compound & space group & system & theory & remark & result & lab value \\
\hline
BiScO4 & Cmmm & - & r2SCAN, from the elastic constants & - & longitudinal elastic wave velocity of the polycrystalline aggregate 6.30 km/s; polycrystalline shear wave velocity vs 3.41 km/s; Debye temperature (TD) derived from the elastic tensor 469 K & - \\
BaMnSi & P4/nmm & - & r2SCAN & - & magnetic moment per atom 0.00 μ_B/atom & - \\
CdO2Sn & Cmc21 & - & rev-vdW-DF2 & - & density 7.132 g cm⁻³; nearest-neighbor distance averaged over all atoms 2.143 Å; a-axis length 4.572 Å; b 4.993 Å; c-axis lattice parameter 10.73 Å; average distance from the Cd site to its 2 nearest neighbors 2.341 Å & - \\
As2Ba2S6Sn & P-3 & - & r2SCAN & - & magnetic moment per atom 0.00 μ_B/atom & - \\
LiNaO4Sb2 & Pc & - & PBE & - & volume per atom 19.1 Å^3/atom & - \\
Sb2Th & P4/nmm & - & PBEsol & - & λ⟨ω²⟩ 43 meV²; Allen–Dynes logarithmic average frequency 11.1 meV & - \\
NTiW & Pmn21 & - & PBEsol & - & polycrystalline longitudinal elastic wave velocity vl 6.556 km/s; isotropic aggregate VS 3.666 km/s; elastic-constant Debye temperature TD 533.4 K & - \\
CuF6Mn2 & P21/c & - & r2SCAN+U & - & calculated smallest valence-to-conduction band separation at the same k-point 0.99 eV & - \\
CoTe2 & P-3m1 & sheet, 3 layers & vdW-DF-C09 & - & cleavage energy Ecl 0.93 J/m^2 & - \\
CoO4SiZn & Imma & (100) biaxial strain, ε = -2% & PBEsol & - & volume per atom 9.5 Å^3/atom & - \\
(C4H6O4)(Br2) & P-1 & - & r2SCAN+D4 & - & density 2.18 g cm⁻³; formation energy with respect to competing phases 262 meV per atom & - \\
Cl2Xe & I4/mmm & - & HSE06 & - & calculated smallest valence-to-conduction band separation at the same k-point 4.35 eV & - \\
NaCrTiO4 & Pnma & - & r2SCAN+U & - & density 4.33 g cm⁻³; formation energy with respect to competing phases -4 meV per atom & - \\
BrCl5Pt3 & P1 & - & HSE06 with spin-orbit coupling & - & Eg,dir − Eg (HSE06+SOC) 0.29 eV; HSE06 band gap reduction due to spin-orbit coupling 0.03 eV & - \\
CdS2Zn & P-4m2 & (001) biaxial strain, ε = +1.2% & Stillinger-Weber (force field) & - & lowest ω_opt(Γ) (< 0 if imaginary) 129.3 cm-1 & - \\
AlRu2Si & P4/mmm & - & PBEsol & - & volume per atom 12.6 Å^3/atom & - \\
half-Heusler GeNiTi & F-43m & - & LDA & - & lowest ω_opt(Γ) (< 0 if imaginary) 253.7 cm-1 & - \\
I4SrZn & I-42m & - & r2SCAN+rVV10 & - & volume per atom 39.3 Å^3/atom & - \\
Cu2ZnGa & Pmmn & - & PBEsol, Reuss's bound at 300 K & - & Reuss lower bound on the bulk modulus at T = 300 K from GGA-PBEsol 119.5 GPa & - \\
α-Zr & - & - & PET-OMAD-S (machine-learned potential) & - & volume per atom 22.5 Å^3/atom & volume 23.28 Å³/atom (diffraction) \\
CuNbPtRu & P4mm & - & PET-MAD-S 1.6 (machine-learned potential) & without LO-TO splitting & highest phonon wavenumber at q = 0 (without LO–TO splitting) 230 cm-1 & - \\
Au2Rb & P6/mmm & - & r2SCAN+rVV10 & - & density 9.04 g cm⁻³; formation energy with respect to competing phases 103 meV per atom; E_coh 2.98 eV/atom; density of states at the Fermi energy 0.21 per eV per atom & - \\
Cl16Ti6Y & P-3m1 & u: 4.2, double counting: following, kelvin: 600 & PBEsol+DMFT at 600 K with U = 4.2 eV, paramagnetic & - & DMFT bandgap Eg in the PM phase 0.0 eV; m*/m_DFT from DMFT 1.8; DMFT-calculated electronic heat capacity coefficient per f.u. 103.0 mJ/(mol K²); largest long-time local moment (z component, paramagnetic DMFT) 0.5 Bohr magnetons; maximum instantaneous local moment along a single axis (DMFT) 1.57 Bohr magnetons & - \\
MnNbO6Sb & Cmmm & - & r2SCAN+U & - & largest local moment 4.18 Bohr magnetons; net magnetization 0.00 T; FM stabilisation energy against the most favourable competing order -6 meV per magnetic atom & - \\